First-principles data

In2SeS (space group R3m) | r2SCAN | shear modulus 12 GPa | Young's modulus 31 GPa
MgGaAlTe4 (space group I-4) | r²SCAN+rVV10 | shear modulus 17.0 GPa | Young's modulus 43.2 GPa | Poisson ratio 0.27 | density 4.66 g/cm³ | hydrostatic bulk modulus 31.5 GPa | universal anisotropy index 1.2
hcp Cu | r2SCAN | shear modulus 55.0 GPa | Young's modulus 148 GPa | Poisson ratio 0.35 | density 9.22 g/cm³ | hydrostatic bulk modulus 163 GPa | universal anisotropy index 0.38 [lab value: Cu (Fm-3m): shear modulus = 48 GPa (bulk), Young's modulus = 120 GPa (hard drawn), Poisson's ratio = 0.34 (polycrystal, 295 K), density = 8.89 g/cm³ (rolled); Cu (fcc, Fm-3m): bulk modulus = 137 GPa]
CaY2Si2S8 (space group Cc) | r2SCAN | shear modulus 17.1 GPa | Young's modulus 45.6 GPa | Poisson ratio 0.33 | density 3.02 g/cm³ | hydrostatic bulk modulus 44.1 GPa | universal anisotropy index 0.65